First-principles data

revPBE predicts that Fe in Fm-3m (remark: doubtful) has a density of states within about 0.4 eV of the Fermi energy of 1.769 states/eV per atom.
PBEsol gives Si on the Al site (site 2 of 3) in Al5 Mo1 in #182 (1 of 30 replaced) a density of states within about 0.4 eV of the Fermi energy of 0.216 states/eV per atom.
LDA gives ordered NbS0.5Se1.5 in #164 (remark: doubtful) a density of states within about 0.4 eV of the Fermi energy of 0.704 states/eV per atom.
In the lab, Nb (Im-3m) shows a plasma energy of 7.91 eV (from infrared Drude fit, optical) and a product of resistivity and mean free path of 3.72 10⁻¹⁶ Ω m² (the material constant of Mayadas et al.). r2SCAN gives Nb a density of states within about 0.4 eV of the Fermi energy of 1.345 states/eV per atom, a direction-averaged ωp of 9.281 eV and a bulk resistivity × MFP, directional mean of 3.959 10⁻¹⁶ Ω m².
PBE predicts that a neutral interstitial H atom in Li4 Sr1 in #194 (30 atoms per supercell) has a density of states within about 0.4 eV of the Fermi energy of 0.601 states/eV per atom.
PBEsol gives HfZrCN in Pm (+2% uniaxial strain along [010]) a density of states within about 0.4 eV of the Fermi energy of 0.241 states/eV per atom, an E_strained − E_unstrained of 6.319 meV per atom and an applied uniaxial stress (σ > 0 for tension) of 8.556 GPa.
PBE gives Co1 Te1 in #194 a density of states within about 0.4 eV of the Fermi energy of 0.968 states/eV per atom.
PBE gives Mo4 Nb3 Ta1 W4 in #8 (remark: doubtful: the k-mesh, or the interpolation on it, may be too coarse) a density of states within about 0.4 eV of the Fermi energy of 0.568 states/eV per atom.
PBE+D2 gives Si on the Ga site (site 3 of 4) in ordered GaAs0.25Sb0.75 in #160 (Si doping level: 25%) a density of states within about 0.4 eV of the Fermi energy of 0.250 states/eV per atom.
PBEsol gives Ta3AlC2 MAX phase ((10-10)-plane biaxial strain: -1.5%) a density of states within about 0.4 eV of the Fermi energy of 0.197 states/eV per atom, an E_strained − E_unstrained of 9.541 meV per atom and a mean in-plane stress (negative in compression) of -7.770 GPa.
LDA gives Cu on the Co site (site 1 of 2) in Al4 Co2 Ir1 Ni1 in #47 (Cu doping level: 25%) a density of states within about 0.4 eV of the Fermi energy of 0.454 states/eV per atom, a net μ_spin per cell of 0.000 Bohr magnetons and a maximum spin magnetic moment on a single atom of 0.001 Bohr magnetons.
PBE predicts that Cd1 Zn11 in #25 (remark: doubtful) has a density of states within about 0.4 eV of the Fermi energy of 0.283 states/eV per atom.
PBEsol predicts that LiAg in P4/nmm (2 + 2 superlattice) has a density of states within about 0.4 eV of the Fermi energy of 0.305 states/eV per atom, a direction-averaged ωp of 6.319 eV, an in-plane Drude plasma frequency of 6.615 eV, a c-axis unscreened plasma energy of 5.683 eV, a bulk resistivity × MFP, directional mean of 11.73 10⁻¹⁶ Ω m² and an ab-plane ρ × λ of 10.78 10⁻¹⁶ Ω m².
PBEsol predicts that TaNbCo4 in R-3m (+4.5% biaxial strain in the (0001) plane, other dimensions held) has a density of states within about 0.4 eV of the Fermi energy of 1.614 states/eV per atom, a DOS spin polarization near EF of -12.80 %, a maximum spin magnetic moment on a single atom of 0.681 Bohr magnetons and a mean in-plane stress (negative in compression) of 21.46 GPa.
PBE+U predicts that BiRuO3 in R3c (remark: doubtful) has a density of states within about 0.4 eV of the Fermi energy of 0.575 states/eV per atom.
PBEsol gives D022 TaAl3 a density of states within about 0.4 eV of the Fermi energy of 0.188 states/eV per atom, a G_Hill of 109.4 GPa, an isotropic Young's modulus in the Voigt–Reuss–Hill (VRH) scheme of 260.2 GPa, a c11 of 259.9 GPa, a c12 of 103.4 GPa and a c13 of 59.22 GPa.
LDA gives the neutral In vacancy in Ca4 In2 N1 in #141 (28 atoms per supercell) a density of states within about 0.4 eV of the Fermi energy of 0.388 states/eV per atom.
Experimentally, YCu (Pm-3m) has a C11 of 113.4 GPa (300 K, experiment quoted from Morris et al. 2004), a C12 of 48.4 GPa (300 K, experiment quoted from Morris et al. 2004) and a C44 of 32.3 GPa (300 K, experiment quoted from Morris et al. 2004). PBEsol gives YCu in Pm-3m a density of states within about 0.4 eV of the Fermi energy of 0.703 states/eV per atom, a G_Hill of 38.31 GPa, an isotropic Young's modulus in the Voigt–Reuss–Hill (VRH) scheme of 98.76 GPa, a c11 of 125.0 GPa, a c12 of 54.41 GPa and a c44 of 40.45 GPa.
LDA gives Nb1 S1 Se1 in #8 (remark: doubtful) a density of states within about 0.4 eV of the Fermi energy of 0.650 states/eV per atom.
LAK gives body-centered cubic Na a density of states within about 0.4 eV of the Fermi energy of 0.436 states/eV per atom.
revPBE gives Co2 Ga3 Hf3 Zn1 in #174 a density of states within about 0.4 eV of the Fermi energy of 0.437 states/eV per atom.
PBE gives Sn in #64 a density of states within about 0.4 eV of the Fermi energy of 0.509 states/eV per atom.
r2SCAN predicts that Pt on the Ni site in Al3 Co1 Cu1 Ni1 in #5 (1 of 4 replaced) has a density of states within about 0.4 eV of the Fermi energy of 0.397 states/eV per atom.
PBEsol predicts that a neutral Sn-on-Nb antisite in A15 Nb3Sn in Pm-3n (32-atom cell) (remark: doubtful: the average over energy may be far from the value at the Fermi level itself, and can even change the other way) has a density of states within about 0.4 eV of the Fermi energy of 0.837 states/eV per atom.